BaCa2Sb2 (space group P-3m1, #164), 600 K | r2SCAN+rVV10 | phonon thermal conductivity along the a axis: 1.5 W/m·K | b-direction phonon thermal conductivity k_ph: 1.5 W/m·K | lattice thermal conductivity along [001]: 1.7 W/m·K
C13H8I2O (space group Ccc2, #37) | r2SCAN+rVV10 | mean atomic volume: 12.4 Å^3/atom; vs experiment: volume = 13.20 Å³/atom (295 K, diffraction)
MgPd5Zn6 (space group Immm, #71) | DFT (r2SCAN) | ω_p: 6.12 eV | rms band velocity at the Fermi level: 7.78 ×10⁵ m/s | ρλ: 11.0 ×10⁻¹⁶ Ω m² | min. plasma freq.: 5.25 eV | ω_p,max: 7.13 eV | resistivity–mean free path product along the best axis: 9.12 ×10⁻¹⁶ Ω m²
beta-RbSiH3 | DFT (r2SCAN) | square root of the a-axis mean-square displacement of Rb at 298 K: 0.178 Å | √⟨u_b²⟩ of Rb at 298 K: 0.175 Å | √⟨u_c²⟩ of Rb at 298 K: 0.177 Å | square root of the a-axis mean-square displacement of Si at 298 K: 0.160 Å | √⟨u_b²⟩ of Si at 298 K: 0.179 Å | √⟨u_c²⟩ of Si at 298 K: 0.173 Å